In experiments on SrCoO3 (Pm-3m), the volume is 11.23 Å³/atom (diffraction). r2SCAN meta-GGA gives perovskite SrCoO3 a V/N of 10.9 Å^3/atom. HSE06 hybrid DFT gives Y2CuAgSn (Amm2, no. 38) (P = 2 GPa) a V/N of 22.1 Å^3/atom. In experiments on La2CoO4 (Cmce), the volume is 13.50 Å³/atom (diffraction). r2SCAN meta-GGA gives orthorhombic La2CoO4 (Cmce) a V/N of 13.8 Å^3/atom. Experiment gives BiScO3 (C2) a volume of 13.73 Å³/atom (diffraction). r2SCAN+D3(BJ) gives BiScO3 (R-3, no. 148) a V/N of 13.6 Å^3/atom. DFT-LDA gives Ru2Al3 (I4/mmm, no. 139) (under uniaxial strain of -1% in the [100] direction) a V/N of 13.2 Å^3/atom. r2SCAN meta-GGA gives CdPt2Se3 (P-3m1, no. 164) a V/N of 21.2 Å^3/atom. DFT (PBEsol) gives Cr3Fe2Co2 (Cm, no. 8) a V/N of 10.8 Å^3/atom. r2SCAN meta-GGA predicts that Hf6Co5Rh (C2/m, no. 12) has a V/N of 16.0 Å^3/atom. HISS predicts that CdIr2Sn2 (P-3m1) (+3% biaxial strain in the (0001) plane) has a V/N of 19.7 Å^3/atom. When MgAg3 (Pm-3m) is measured, the volume is 17.34 Å³/atom (diffraction). EAM (force field) gives MgAg3 (Pmmn, no. 59) a V/N of 18.3 Å^3/atom. r2SCAN meta-GGA predicts that Au2AgAl (Cmmm, no. 65) has a V/N of 16.8 Å^3/atom. r2SCAN meta-GGA predicts that Ba2MgAg6In (C2/m, no. 12) has a V/N of 27.2 Å^3/atom.